Computed values

When Pd$_{14}$PtIn (space group Amm2) is calculated with r2SCAN with spin–orbit coupling, the spin magnetization μ₀M is 0.21 T. When CrPd8Au2 (space group C2/m) is calculated with r2SCAN with spin–orbit coupling, the spin magnetization μ₀M is 0.18 T. We ran r2SCAN with spin–orbit coupling on Hf$_3$ZrCo$_4$ (space group R$\bar{3}$m) and found that its spin magnetization μ₀M is 0.35 T. We ran r2SCAN with spin–orbit coupling on CCoNiSc₂ (space group P4/mmm) and found that its spin magnetization μ₀M is 0.20 T. We ran r2SCAN with spin–orbit coupling on NiPt (space group Cmcm) and found that its spin magnetization μ₀M is 0.60 T. When NiPt (disordered, Fm-3m) is measured, the saturation moment per atom is 0.25 μB (disordered, vibrating sample magnetometer). When Y2Co5Ni12 (space group R-3m) is calculated with r2SCAN with spin–orbit coupling, the spin magnetization μ₀M is 0.75 T. We ran r2SCAN with spin–orbit coupling on Ti3Co2Rh (space group P4/mmm) and found that its spin magnetization μ₀M is 0.34 T. We ran r2SCAN with spin–orbit coupling on VFe2Pt (space group P4/mmm) and found that its spin magnetization μ₀M is 0.63 T. When CrFe$_{14}$Co (space group Cmmm) is calculated with r2SCAN with spin–orbit coupling, the spin magnetization μ₀M is 2.19 T. When ZrNi$_4$Ru (space group F$\bar{4}$3m) is calculated with r2SCAN with spin–orbit coupling, the spin magnetization μ₀M is 0.43 T. When I₆KRb₂V (space group R3̄) is calculated with r2SCAN with spin–orbit coupling, the spin magnetization μ₀M is 0.06 T. When VMn4Co10Si5 (space group R-3m) is calculated with r2SCAN with spin–orbit coupling, the spin magnetization μ₀M is 1.22 T. We ran r2SCAN with spin–orbit coupling on Fe$_6$IrGe (space group P4/mmm) and found that its spin magnetization μ₀M is 2.03 T. We ran r2SCAN with spin–orbit coupling on Mn$_2$Fe$_3$ (space group P4/mmm) and found that its spin magnetization μ₀M is 0.47 T. We ran r2SCAN with spin–orbit coupling on Mn3GeC (space group I4/mcm) and found that its spin magnetization μ₀M is 0.21 T. When Ni$_5$Ge (space group C2/m) is calculated with r2SCAN with spin–orbit coupling, the spin magnetization μ₀M is 0.33 T. When BaMn(PO$_4$)$_2$ (space group P$\bar{3}$) is calculated with r2SCAN with spin–orbit coupling, the spin magnetization μ₀M is 0.23 T. When LaY$_2$Ni$_9$ (space group R$\bar{3}$m) is calculated with r2SCAN with spin–orbit coupling, the spin magnetization μ₀M is 0.11 T. When NaCrVSe$_4$ (space group Pm) is calculated with r2SCAN with spin–orbit coupling, the spin magnetization μ₀M is 0.29 T. When NbFe2Ni (space group P4/mmm) is calculated with r2SCAN with spin–orbit coupling, the spin magnetization μ₀M is 0.66 T. When YCo$_2$SiP (space group I4mm) is calculated with r2SCAN with spin–orbit coupling, the spin magnetization μ₀M is 0.21 T. When VNi12Sb3 (space group P4/mmm) is calculated with r2SCAN with spin–orbit coupling, the spin magnetization μ₀M is 0.09 T. When GdLu(PO4)2 (space group I-4m2) is calculated with r2SCAN with spin–orbit coupling, the spin magnetization μ₀M is 0.57 T. We ran r2SCAN with spin–orbit coupling on EuMgNiH4 (space group P213) and found that its spin magnetization μ₀M is 1.05 T. When Mn$_4$Ir$_2$GaSi (space group P$\bar{4}$m2) is calculated with r2SCAN with spin–orbit coupling, the spin magnetization μ₀M is 0.11 T. We ran r2SCAN with spin–orbit coupling on C$_6$H$_{18}$Cl$_2$MnN$_{18}$O$_4$ (space group P3) and found that its spin magnetization μ₀M is 0.13 T. When FeNi$_6$Rh$_2$ (space group C2/m) is calculated with r2SCAN with spin–orbit coupling, the spin magnetization μ₀M is 1.06 T. When CrVI$_6$ (space group C2/c) is calculated with r2SCAN with spin–orbit coupling, the spin magnetization μ₀M is 0.21 T. We ran r2SCAN with spin–orbit coupling on Mn3CoRu2As3 (space group Amm2) and found that its spin magnetization μ₀M is 1.05 T. When Fe$_2$NiAl (space group P4/mmm) is calculated with r2SCAN with spin–orbit coupling, the spin magnetization μ₀M is 1.31 T. As measured, Fe2NiAl (inverse Heusler, Hg2CuTi type, F-43m) has a saturation moment per atom of 1.115 μB (SQUID magnetometry). We ran r2SCAN with spin–orbit coupling on Mn$_2$ScInO$_6$ (space group R3) and found that its spin magnetization μ₀M is 0.83 T. We ran r2SCAN with spin–orbit coupling on MnNi$_3$ (space group P6$_3$/mmc) and found that its spin magnetization μ₀M is 1.50 T. Measurements on MnNi3 (Cu3Au type, ordered, Pm-3m) find a saturation magnetisation of 1.11 T (annealed near 400 C, low temperature, approximate).